zinc blende ScP | DFT (r2SCAN) | cell volume per atom: 26.0 Å^3/atom [lab value: ScP (Fm-3m): volume 18.74 Å³/atom (diffraction)]
tetragonal VCoRh2 (No. 123) | DFT (r2SCAN) | net magnetization: 0.36 T | DOS spin polarization at E_F: -67 %
cubic LaAlF6 (No. 225) | DFT (PBEsol) | cell volume per atom: 17.6 Å^3/atom
anti-Th3P4-type La4Sb3 | r2SCAN+rVV10 | enthalpy of formation: -1.34 eV/atom [lab value: formation enthalpy -832.1 kJ/mol (300 K, direct-reaction isoperibol calorimetry)]
hexagonal Nb3GeC2 (No. 194) | DFT (r2SCAN) | small-sphere absorption in water over the 400–700 nm range: 17 μm²/μm³ | small-sphere absorption in water over the 700–1350 nm range: 4.4 μm²/μm³
Pd2Zn3 (P-3m1) | hybrid DFT (HSE06) | K_0: 105 GPa
P-Cu2MoS4, point defect Cl_S | r2SCAN+rVV10 with HSE06 band edges | zero-phonon line (ZPL) for hole capture at q = 0: 1.02 eV | E_rel (h⁺ capture at q = 0): 0.12 eV | average phonon energy for hole capture in charge state 0: 34 meV | photoluminescence peak energy for radiative recombination of a valence-band hole with the defect in charge state 0: 0.90 eV | luminescence band width at room temperature for capture of a hole by the defect with charge 0: 0.20 eV
monoclinic Ba2MgSi2O7, temp. 300 K | DFT (r2SCAN) | lattice component of thermal conductivity (κ_l): 3.6 W/(m·K) | lattice contribution to thermal conductivity in the isotopically pure limit: 3.6 W/(m·K) | lattice thermal conductivity at a crystallite size of 100 nm: 2.6 W/(m·K) | lattice component of thermal diffusivity: 1.8 mm²/s | heat capacity at constant volume (C_v): 1.97 MJ/(m³ K) | heat-capacity-weighted phonon–phonon linewidth in per cent of frequency: 2.3
Y4Ru3Au (P4/mmm) | DFT (r2SCAN) | Drude plasma frequency: 4.57 eV | r.m.s. Fermi speed: 5.67 ×10⁵ m/s | ρ·λ: 14.7 ×10⁻¹⁶ Ω m² | lowest plasma frequency ω_p: 4.55 eV | maximum plasma frequency: 4.62 eV | product of bulk resistivity and mean free path (ρ_0λ) along the optimal axis: 14.4 ×10⁻¹⁶ Ω m²
triclinic C20H20N6O8Zn (No. 2) | r2SCAN+rVV10 | second-order elastic constant C45: -1.2 GPa | second-order elastic constant C46: -0.8 GPa | second-order elastic constant C56: -5.6 GPa
tetragonal Ta4WGeB2 (No. 140) | DFT (r2SCAN) | ε_2^inter(0.5 eV): 56 | ε_2^inter(0.75 eV): 50 | ε_2^inter(1 eV): 38 | ε_2^inter(1.25 eV): 31 | ε_2^inter(1.5 eV): 25 | ε_2^inter(2 eV): 21
tetragonal BaSr2GaO4F (No. 140), point defect N_O | r2SCAN with HSE06 band edges | zero-phonon line energy E_ZPL for capture of an electron by the defect with charge 0: 3.06 eV | Franck–Condon shift for electron capture at charge 0: 0.99 eV | mean phonon energy E_ph for capture of an electron by the 0 charge state: 46 meV | lower limit on the Huang–Rhys factor for electron capture by a center of charge 0: 21.4 | emission peak energy for radiative electron capture in charge state 0: 2.07 eV
Mn2In2O7 (Fd-3m) | DFT (r2SCAN) | phonon mean free path at 50% cumulative lattice thermal conductivity at room temperature (BTE, r2SCAN): 15.4 nm | four-phonon scattering fraction for heat-carrying modes at room temperature from the Boltzmann transport equation with r2SCAN: 19.0 %
tetragonal NdBi2O4I (No. 123), point defect Sn_Bi | hybrid DFT (HSE06) (remark: 4f levels left out) | (0/+) thermodynamic transition level above the valence band edge: 0.95 eV | (0/+) thermodynamic transition level below the conduction band edge: 1.10 eV | (-/0) thermodynamic transition level above the valence band edge: 1.18 eV | (-/0) thermodynamic transition level below the conduction band edge: 0.87 eV
tetragonal MoW3Co2Ni8Cu2 (No. 139) | PBEsol+DMFT | maximum long-time d-shell magnetic moment in the paramagnetic phase: 0.549 Bohr magnetons | largest instantaneous d-shell magnetic moment: 1.858 Bohr magnetons | mass enhancement m*/m: 1.262
tetragonal Hf3FeRh2(101) slab (No. 123), 11.9 Å thick film | DFT (r2SCAN) (remark: doubtful) | specific surface energy: 2.40 J m⁻²